DFT results

At the PBEsol level, Cs2NaIrCl6 in Fm-3m, No. 225 ([110] axis strained uniaxially by +0.8%) shows a calculated direct gap Eg,dir of 1.446 eV.

According to r2SCAN, Ag2Cu2O3 in I4_1/amd, No. 141 has a square root of the per-axis mean-square displacement (MSD) of Ag at 0 K of 0.047 Å, a square root of the per-axis mean-square displacement (MSD) of Cu at 0 K of 0.042 Å and a square root of the per-axis mean-square displacement (MSD) of O at 0 K of 0.057 Å.

At the PBEsol level, Rb2TaSBr5 in I4mm, No. 107 shows a mean atomic volume of 31.3 Å³ per atom.

At the r2SCAN + spin-orbit coupling level, C16H16N4O4 in P-1 shows a r2SCAN+SOC band gap of 2.85 eV.

According to r2SCAN, TaNb4(110) surface in I4/m, No. 87 (top layer Nb, then Nb and Ta) has a half the trace of the surface stress tensor (tensile positive) of 2.7 N/m.

According to r2SCAN+rVV10, an orthorhombic ZrGe2 (010)/cubic PbS (100) junction (remark: this method failed a lab check: work of separation) has an interfacial work of separation of 1.49 J/m2.

At the r2SCAN level, BaAu6Ga in R-3m, No. 166 shows an average net Bader charge per Ba atom of 1.45 e, an average net Bader charge per Au atom of -0.38 e and an average net Bader charge per Ga atom of 0.82 e.

At the TPSS level, Ga2Al4N3P3 in Cm (remark: doubtful: it includes the strain energy of another functional's geometry) shows a formation energy per atom of -0.65 eV atom⁻¹.

According to r2SCAN shifted to the HSE06 gap, YScCF2 in P3m1, No. 156 has a refractive index at 589 nm (E ⊥ c) of 3.12 and a refractive index for 589 nm light polarised parallel to the c-axis of 2.52.

According to r2SCAN+rVV10 with HSE06 band edges, a scandium-on-magnesium substitution (ScMg) in magnesium antimonide in P-3m1, No. 164 (1a site (0, 0, 0), most favorable growth conditions for the defect) has an energy of defect formation with the Fermi level at the gap centre of 0.08 eV.

According to r2SCAN, RhIr2Zn in C2/m, No. 12 has a formation energy per atom of -0.14 eV atom⁻¹.

According to r2SCAN, ZrCrAs2 in P-3m1, No. 164 has a plasma energy of 3.05 eV, an RMS Fermi velocity of 4.20 ×10⁵ m/s, a λ × ρ0 of 23.5 ×10⁻¹⁶ Ω m², a lowest Drude plasma frequency of 2.13 eV, a maximum plasma frequency of 3.42 eV and a product of resistivity and electron mean free path along the most favourable axis of 18.1 ×10⁻¹⁶ Ω m².

According to r2SCAN, LaCeN2 in R-3m, No. 166 has a mean atomic volume of 17.3 Å³ per atom.

According to PET-OMat-S (machine-learned potential), Hf2CrRh in P4/mmm, No. 123 has a mean atomic volume of 17.0 Å³ per atom.

At the HSE06 level, K2CaPbO4 in P2/m shows a volumetric mass density of 5.143 g cm⁻³, a mean nearest-neighbor separation of 2.347 Å, a lattice parameter along the a axis of 5.912 Å, a b of 3.450 Å, a c-axis lattice parameter of 6.471 Å and a ∠(a, c) of the conventional cell of 107.7 deg.

According to HSE06, BaCuTe2 in P2_1/c, No. 14 has a calculated energy band gap of 0.00 eV.

As measured, unstrained GeO2 (P42/mnm) has an electronic permittivity of 4.4 (along c). As measured, unstrained GeO2 (tetragonal, rutile, P42/mnm) has a refractive index of 2.05. At the r2SCAN level, rutile GeO2 in P42/mnm (+4.5% shear strain between [001] and [110]) shows a minimum optical phonon frequency ω_min at the Γ point (imaginary modes negative) of 165.5 1/cm, an orientationally averaged electronic relative permittivity εr,∞ of 4.015 and an isotropically averaged refractive index n(λ → ∞) of 2.004.

According to r2SCAN, Ta4Pt3 in P6/mmm, No. 191 (same cell size and shape as Ta4Co3) has a mean nearest-neighbor separation of 2.517 Å and an average of the 12 shortest interatomic distances from the Pt site of 2.669 Å.

At the r2SCAN with HSE06 band edges level, interstitial chromium (Cr(i)) in AgBiCr2O8 in I-4, No. 82 (remark: further charges may be stable; By its imaginary polar vibration the perfect crystal would distort at 0 K, and these numbers are for the undistorted form) shows a number of unpaired electrons in the +5 charge state of 1 and a number of unpaired electrons in the 0 charge state of 4.

According to HSE06, C12H20CoN2O12 in P-1, No. 2 has a calculated Eg (direct) of 3.29 eV.

According to r2SCAN, Ca2Pd3Al in R-3m has an average QTAIM atomic volume of Ca of 13.5 Å3, an average QTAIM atomic volume of Pd of 24.9 Å3 and an average QTAIM atomic volume of Al of 11.2 Å3.

According to r2SCAN, K6MgO4 in P63mc has an incompressibility of 39 GPa.

According to r2SCAN+rVV10, LaAt3 in Cmcm has a hole effective mass along the c axis of 0.23 m₀, a hole effective mass along b of 1.3 m₀ and an a-axis hole effective mass of 2.0 m₀.

According to PBEsol, ScLa2Zn3 in P4/mmm, No. 123 has a mean density of states in a window of roughly ±0.2 eV centred on EF of 0.976 states/eV per atom, a VRH shear modulus G of 26.21 GPa, an isotropic Young's modulus in the Voigt–Reuss–Hill (VRH) scheme of 68.58 GPa, an elastic stiffness c11 of 74.04 GPa, an elastic stiffness c12 of 46.75 GPa and an elastic stiffness c13 of 53.34 GPa.

Experimentally, CdP4 (P21/c) has a band gap of 1.0 eV (monoclinic). According to HSE06, CdP4 in P21/c (on the r2SCAN structure) has a calculated energy band gap of 1.03 eV.

According to r2SCAN, CoFeBi2O8 in Cmmm, No. 65 (+1.5% (100) biaxial strain) has a mean density of states in a window of roughly ±0.4 eV centred on EF of 0.221 states/eV per atom, an electron spin polarization in an energy window around EF of -15.48 %, a largest on-site spin moment of 2.158 μ_B, a strain energy Es of 5.272 meV per atom and a mean in-plane normal stress in the tension-positive convention of 5.081 GPa.

According to PBEsol, RhNiAl2(110) surface in Fm-3m, No. 225 (film 8.3 angstroms in thickness) has a mean density of states in a window of roughly ±0.2 eV centred on EF of 0.431 states/eV per atom.

At the HSE06 + spin-orbit coupling level, the In0.3125Ga0.6875As0.25P0.75/GaAsP (50% P) heterojunction, strained to GaAs (001) shows a conduction band offset ΔEc (positive if lower in In0.3125Ga0.6875As0.25P0.75) of 0.154 eV, a valence band offset ΔEv (positive if lower in GaAs0.5P0.5) of -0.152 eV, a calculated bandgap of In0.3125Ga0.6875As0.25P0.75 of 1.732 eV and a calculated bandgap of GaAs0.5P0.5 of 1.734 eV.

At the MACE-MPA-0 (machine-learned potential) level, vanadium disulfide in Pa-3, No. 205 shows a mean atomic volume of 16.1 Å³ per atom.

At the r2SCAN+rVV10 level, SrZrBi2 in R-3m, No. 166 shows an elastic constant C11 of 88.2 GPa, an elastic constant C12 of 26.4 GPa, an elastic constant C13 of 40.0 GPa, an elastic constant C33 of 81.7 GPa, an elastic constant C44 of 44.8 GPa and an elastic constant C14 of 20.0 GPa.

According to r2SCAN, the (110) facet of austenite (iron) (top layer Fe, then Fe) has a displacement of surface iron atoms away from the middle of the slab of -0.07 Å.

According to PBEsol, Mg3Hg2Se5(100) surface in I-4m2, No. 119 (film 8.5 angstroms in thickness) has a calculated direct gap Eg,dir of 1.186 eV.